## trigonal BiCdInCl6 in #163
r2SCAN+rVV10 results
distance to the convex hull: 82 meV per atom
cohesive energy: 2.83 eV per atom
mass density: 3.91 g/cm^3
spin-orbit-corrected formation energy per atom: -1.175 eV per atom

## monoclinic LaCoCu in #14
r²SCAN results
magnetization M: 0.00 μ_B/atom

## hexagonal Mg6Zn3Ga in #186
r²SCAN results
mass density: 3.57 g/cm^3
signed distance to the hull of all other phases (positive above): 27 meV per atom
cohesive energy: 1.85 eV per atom
density of states at the Fermi level: 0.28 per eV per atom

## monoclinic InSbSe in #8, at 600 K
r2SCAN+rVV10 results
phonon frequency below which 50% of the heat is carried: 30 1/cm
phonon frequency below which 90% of the heat is carried: 69 1/cm

## orthorhombic copper germanium telluride in #44, +0.5% uniaxial strain along [001]
HSE results
density of states within about 0.2 eV of the Fermi energy: 0.069 states/eV per atom

## rhombohedral Na2CeI6 in #148
r2SCAN+rVV10 results
distance to the convex hull: 26 meV per atom
cohesive energy: 3.07 eV per atom
mass density: 4.43 g/cm^3
spin-orbit-corrected formation energy per atom: -1.362 eV per atom

## (221) cubic Co3Ni surface in #221
r²SCAN results
γ_surf: 2.58 J m⁻²

## tetragonal MnPt3 in #139
r²SCAN results
E_form: -0.44 eV per atom

## tetragonal Zn3BeO4 in #121
r²SCAN results
remark: signs depend on the cell's orientation
linear EO (Pockels) coefficient r63: -2.02 pm/V
linear EO (Pockels) coefficient r41: -1.92 pm/V

## monoclinic Na2Lu2B2TeO10 in #14
r²SCAN results
calculated electronic band gap: 3.84 eV

## La6PdSb2 in P-62m
r2SCAN+rVV10 results
La 5d projected DOS at the Fermi level (states/eV per La atom): 0.85
La 4f projected DOS at the Fermi level (states/eV per La atom): 0.084
Pd 4d projected DOS at the Fermi level (states/eV per Pd atom): 0.098
Sb 5s projected DOS at the Fermi level (states/eV per Sb atom): 0.016
Sb 5p projected DOS at the Fermi level (states/eV per Sb atom): 0.13

## Pt5Sn in C2/m
r²SCAN results
average volume per atom: 16.0 Å^3/atom

## monoclinic K2BaNpSe4 in #10
r2SCAN+rVV10 results
⟨V_Bader⟩(K): 22.5 Å3
⟨V_Bader⟩(Ba): 27.4 Å3
⟨V_Bader⟩(Np): 21.3 Å3
⟨V_Bader⟩(Se): 41.4 Å3

## La2Pd5Cu2In in P4/mbm
r²SCAN results
ρ × λ (worst axis): 33.0 ×10⁻¹⁶ Ω m²

## Be3N2 in Pbcn, temperature: 300
Boltzmann equation in PET-MAD, on a structure that the potential relaxed and DFT didn't results
direction-averaged lattice thermal conductivity at 300 K from the phonon BTE with a machine-learning interatomic potential: 11.07 W/m-K
phonon thermal conductivity in the direction of highest conductivity at 300 K from Boltzmann transport calculations with an ML potential: 13.46 W/m-K
lowest directional lattice thermal conductivity at 300 K from the Boltzmann transport equation with a machine-learning interatomic potential: 8.47 W/m-K
κL anisotropy (max/min) at 300 K from the phonon BTE with an ML potential: 1.59
mean phonon thermal conductivity κph at 300 K for isotopically pure material (Boltzmann transport, machine-learned force field): 11.07 W/m-K
average fractional linewidth Γ/ω at T = 300 K from the phonon BTE with an ML potential: 2.47 %

## orthorhombic silver thiophosphate in #31
r²SCAN results
B/G: 3.78
longitudinal sound velocity: 3.53 km/s
shear wave velocity: 1.56 km/s
Debye velocity: 1.76 km/s
θD: 189 K
minimum lattice thermal conductivity: 0.48 W/m-K

## Hf4CuZn in P4/mmm
r²SCAN results
imaginary part of the interband dielectric function at 0.5 eV: 48
imaginary part of the interband dielectric function at 0.75 eV: 33
imaginary part of the interband dielectric function at 1 eV: 34
imaginary part of the interband dielectric function at 1.25 eV: 29
imaginary part of the interband dielectric function at 1.5 eV: 24
imaginary part of the interband dielectric function at 2 eV: 19

## orthorhombic magnesium selenite in #62, point defect V_O, site 8d at 0.18 0.08 0.36, in the growth that favours it most
r2SCAN with HSE06 band edges results
remark: further charges may be stable
defect formation energy ΔHD,q (q = +2, EF = EV): -1.51 eV
defect formation energy ΔHD,q (q = +1, EF = EV): -0.18 eV
defect formation energy ΔHD,q (q = 0, EF = EV): 1.81 eV

## orthorhombic palladium tetrafluoride in #43
r²SCAN results
hole Fröhlich parameter αh: 1.78
mean longitudinal optical phonon energy: 67 meV

## tetragonal CaLa12Y3 in #123
r²SCAN results
La–Y nearest-neighbor distance: 3.73 Å
shortest La–La bond length: 3.75 Å
Ca–La nearest-neighbor distance: 3.77 Å

## orthorhombic CsAg2Br2Cl in #63
r2SCAN+rVV10 results
principal component of the electric field gradient at the cesium site: 6.69 ×10²¹ V/m²
ηQ(Cs): 0.30
unsigned quadrupole coupling constant (QCC) of Cs: 0.555 MHz
highest nuclear quadrupole resonance frequency of cesium: 0.118 MHz
principal component of the electric field gradient at the silver site: 5.51 ×10²¹ V/m²
ηQ(Ag): 0.88

## monoclinic YCu11Zn in #12
r²SCAN results
optical dielectric constant (real part, 633 nm): -11
imaginary part of the dielectric function at 633 nm: 11

## monoclinic BaSr2Zn3O6 in #5
HSE results
calculated electronic band gap: 3.82 eV

## zinc-blende silicon carbide, +1% biaxial strain in the (111) plane
AM05 results
average volume per atom: 10.5 Å^3/atom
expt.: unstrained SiC (F-43m): volume = 10.35 Å³/atom (diffraction)

## Suzuki-type Na6CdCl8, point defect In_Cd, in the growth that favours it most
r2SCAN with HSE06 band edges results
remark: further charges may be stable
midgap formation energy: -0.24 eV

## Cr2(PO4)3 in P21/c
r2SCAN+U results
magnetization M: 0.18 μ_B/atom

## monoclinic Mg3VO4 in #13
PET-OMat-S (machine-learned potential) results
lowest optical-branch frequency at the BZ center (negative for an imaginary mode): 228.0 1/cm

## Ti2SnO5 in C2/m
r2SCAN+rVV10 results
average volume per atom: 12.6 Å^3/atom

## orthorhombic ordered In0.6Ga0.4Sb in #22
r²SCAN results
length of lattice vector a: 6.376 Å
b-axis lattice constant: 6.377 Å
lattice parameter c: 32.08 Å

## Ti2CuAl3 in R-3m
r²SCAN results
ρ × λ (worst axis): 19.5 ×10⁻¹⁶ Ω m²
charge-current spin polarization Pj: -41 %

## AgZnCrF6 in P-31c
r2SCAN+U results
spin splitting between the valence band edges: 0.11 eV
opposite-spin conduction band edge above the CBM: 0.09 eV

## BaPb3O4 in I4mm, +1.5% uniaxial strain along [100]
GGA-PBEsol results
lowest optical-branch frequency at the BZ center (negative for an imaginary mode): 58.17 1/cm
average electronic part of the relative permittivity: 6.323
polarization-averaged long-wavelength refractive index: 2.514